Computed values

According to DFT-HSE06, CuCm<sub>2</sub>(SO<sub>4</sub>)<sub>2</sub>(TeO<sub>3</sub>)<sub>2</sub> (space group P-1) has a calculated smallest direct gap of 4.36 eV and a bandgap calculated with spin–orbit coupling (SOC) of 4.34 eV.
At the DFT-HSE06 level, LiPuI<sub>3</sub> (space group P2<sub>1</sub>/m) shows a calculated smallest direct gap of 0.47 eV.
As measured, Mg(NO3)2 (Pa-3) has a density of 2.3 g/cm³ (cubic, approximate). According to DFT-HSE06, magnesium dinitrate (space group Pa-3) has a calculated smallest direct gap of 6.02 eV, a ρ of 2.25 g/cc and an energy above the convex hull of competing phases of -187 meV atom⁻¹.
Experimentally, ThOTe (P4/nmm) has an optical gap of 1.45 eV (at an unstated temperature, by optical absorption, on a single crystal). According to DFT-HSE06, thorium oxide telluride (space group P4/nmm) has a calculated smallest direct gap of 0.89 eV.